DFT results

| formula | symmetry | theory | average volume per atom [Å³/atom] | measured |
|---|---|---|---|---|
| alpha-GeSe | Pnma | r2SCAN+rVV10 | 23.7 | volume = 22.57 Å³/atom (diffraction) |
| InBi | P4_2/mnm | PET-OMAD-S (machine-learned potential) | 40.2 | InBi (P4/nmm): volume = 29.88 Å³/atom (diffraction) |
| Zr2CuZn3 | P63/mmc | r2SCAN | 16.2 | - |
| Zr5O4N4 | F-43m | r2SCAN | 14.7 | - |
| Sn3Sb2Se3Te3 | C2/m | MACE-MPA-0 (machine-learned potential) | 30.5 | - |
| Tb2Ge2O7 | P4_12_12 | r2SCAN | 13.2 | volume = 13.32 Å³/atom (diffraction) |
| RaO | P63/mmc | HSE06 | 22.5 | - |
| SrSn5 | P6/mmm | r2SCAN | 28.7 | - |
| Rh5Au | P4/mmm | HSE06 | 14.2 | - |
| CsRb2Ga3F12 | R-3m | r2SCAN | 16.2 | - |
| Rb2CuNiCl6 | I4/mmm | r2SCAN+U | 23.9 | - |
| C8H8FNO | Cc | r2SCAN+rVV10 | 9.4 | volume = 9.88 Å³/atom (120 K, diffraction) |